SbGaSe2Te (R3m), sheet, 1 layer; MACE-MPA-0 (machine-learned potential) (remark: doubtful: it includes the strain energy of another functional's geometry); cleaving energy: 0.01 J/m2
MgRh₃SiB (P6̄2m, #189); r2SCAN; calculated band gap: 0.00 eV
double perovskite Ba₂YSbO₆, start: r²SCAN; G0W0 from r2SCAN; minimum direct band gap Eg (G0W0 on r2SCAN): 6.33 eV; ΔEg (direct minus fundamental, G0W0 from r²SCAN): 0.00 eV
indium oxyfluoride (Pmn2₁, #31); r2SCAN+rVV10; magnetization M: 0.00 μB/atom
Zr₄V₈N₇ (Cmm2, #35); PBE; crystal density: 6.49 g/cm³; E_hull (compound itself excluded from the hull): 67 meV atom⁻¹; cohesive energy Ec: 6.65 eV/atom; density of states at the Fermi level: 0.61 per eV per atom
zinc-blende BeS (F-43m), +3% uniaxial strain along [111], other dimensions held; r2SCAN0; calculated band gap: 5.00 eV; vs lab value: unstrained BeS (F-43m): band gap 5.5 eV
ScAlN₂, (112̄0)-oriented film, approximately 9 Å thick, {110} in cubic notation, with indium replacing the outermost aluminum; PW91; calculated Eg (direct): 0.619 eV
YB₂C₂ (P4/mbm, #127); isotropic Eliashberg theory in r2SCAN; superconducting transition temperature from isotropic Eliashberg theory: 2.7 K; vs lab value: superconducting temperature 1 K (by heat capacity, on a textured polycrystal)
zinc silicon nitride (P3m1, #156), biaxial ε∥ = -1%, (0001) plane; PBEsol; harmonic mean of the directional hole effective masses: 0.655 m_0; G_VRH: 96.99 GPa; modulus of elasticity (Hill average): 249.9 GPa; C11: 339.0 GPa; C12: 136.9 GPa
Li₂FeO₃ (Fdd2, #43); r2SCAN+U; crystal density: 3.82 g/cm³
B2 MgPd; PBE; DOS near EF (about ±0.2 eV): 0.458 states/eV per atom; mean carrier speed at the Fermi energy: 7.900 10⁵ m/s; free-carrier plasma energy averaged over all directions: 7.603 eV; ρ0λ averaged over transport directions: 8.043 10⁻¹⁶ Ω m²
InGaSSe, two-dimensional (2D) nanosheet; PBE+D4; calculated band gap: 1.26 eV
TiNiCuAl (F4̄3m, #216); PBE; crystal density: 6.18 g/cm³; E_hull (compound itself excluded from the hull): -14 meV atom⁻¹; cohesive energy Ec: 4.73 eV/atom; density of states at the Fermi level: 0.50 per eV per atom
Ge in MFS-type silica with 3 Ge; PBE-D3; Eb(CH₃CN): 56.5 kJ/mol; ρ_calc: 2.09 g/cm³; Df: 4.4 Å
Ca₂TiF₆ (P3̄m1, #164); HSE06; calculated smallest valence-to-conduction band separation at the same k-point: 3.31 eV
quicklime, +3.6% equibiaxial strain in (001), other strain components zero; PBE; effective mass of electrons: 0.61 m_0; vs lab value: unstrained CaO (phase not stated): electron mass 0.68 m_e (700 to 800 K, polaron, Hall mobility)
BeMnF₄ (I4₁/amd, #141), double counting: following, kelvin: 600; PBEsol+DMFT at 600 K; percentage of magnetic-ion-derived states at the poorer edge of the DMFT gap Eg, reported as 0 if Eg is zero or set by a wide band: 0.0 %; mean persistent Mn moment (DMFT): 4.9 Bohr magnetons
fluorite-type purple gold, biaxial ε∥ = -1%, (001) plane; r2SCAN; DOS near EF (about ±0.2 eV): 0.292 states/eV per atom; mean carrier speed at the Fermi energy: 11.12 10⁵ m/s; free-carrier plasma energy averaged over all directions: 7.770 eV; Drude ħω_p (ab-plane component): 7.698 eV; bare c-axis plasma frequency ωp,c: 7.913 eV; ρ0λ averaged over transport directions: 10.05 10⁻¹⁶ Ω m²
Sc₂Ti₃C₅ (R3̄m, #166); r2SCAN; crystal density: 4.40 g/cm³; E_hull (compound itself excluded from the hull): 124 meV atom⁻¹; cohesive energy Ec: 6.72 eV/atom; density of states at the Fermi level: 0.35 per eV per atom
hexagonal-diamond germanium (P6₃/mmc, #194), under 1.5 GPa; PET-OMAD-S (machine-learned potential); C44: 37.37 GPa; νH: 0.260; speed of sound (longitudinal, polycrystalline): 4.953 km/s; polycrystalline shear wave velocity: 2.822 km/s; Debye temperature (elastic): 331.9 K; vs lab value: Ge (Fd-3m) at ambient pressure: Poisson's ratio 0.278 (close to -s12/s11, cube-axis value), longitudinal speed of sound 5.32 km/s, transverse speed of sound 3.26 km/s; Ge (diamond, Fd-3m) at ambient pressure: Debye temperature 374 K (300 K)
GeSiC₂ (P6̄m2, #187), under uniaxial strain of -3% in the [11̄00] direction, other dimensions fixed; r2SCAN+D3(BJ); effective mass of electrons: 0.47 m_0
HfZrN2 (P4/mmm); PBE; lowest optical-branch frequency at the BZ center (negative for an imaginary mode): 171.9 cm⁻¹
DyCu₂Ge₂ (I4/mmm, #139); PBE; G: 53.9 GPa; Young's modulus: 137 GPa
GaIrSe (P2₁/c, #14), spin-paired calculation; r2SCAN+rVV10; cell volume per atom: 17.4 Å^3/atom
W2Te3O15 (C2/c); r2SCAN, harmonic; high-to-low edge ratio of the lowest-lying vibrational band gap at the r2SCAN level (1 if no gap opens): 1.17; maximum phonon frequency (r2SCAN): 1061 cm⁻¹; r2SCAN wavenumber of the lowest Γ-point optical phonon (negative when imaginary): 49 cm⁻¹; Te phonon band center from r2SCAN: 255 cm⁻¹; square root of the one-axis MSD of tellurium atoms at 298 K calculated with the r²SCAN functional: 0.05 Å; square root of the one-axis MSD of tellurium atoms at 0 K calculated with the r²SCAN functional: 0.0267 Å
Sr₂NbSnO₆ (P4/mmm, #123); SevenNet-l3i5 (machine-learned potential); lowest optical-branch frequency at the BZ center (negative for an imaginary mode): 44.23 cm⁻¹
rock salt zinc sulphide (Fm3̄m, #225); PET-OMAD-S (machine-learned potential); enthalpy of formation: -0.56 eV/atom; vs lab value: ZnS (phase not stated): formation enthalpy -202.9 kJ/mol (298 K)
AlAsO4 (Cmmm); r2SCAN+rVV10; effective mass of electrons: 0.34 m_0
CuInP2Se6 (P-31c), sheet, 2 layers; PBE+D3(BJ); cleaving energy: 0.30 J/m2
Zr₂CN (P3̄m1, #164); r2SCAN; bulk resistivity × MFP, basal plane: 22.85 10⁻¹⁶ Ω m²; out-of-plane (c-axis) ρλ product: 8.465 10⁻¹⁶ Ω m²
IrCuAl₄ (I422, #97); PBEsol; enthalpy of formation: -0.43 eV/atom
CaNi₂As₂ (I4/mmm, #139); PBEsol; cell volume per atom: 16.0 Å^3/atom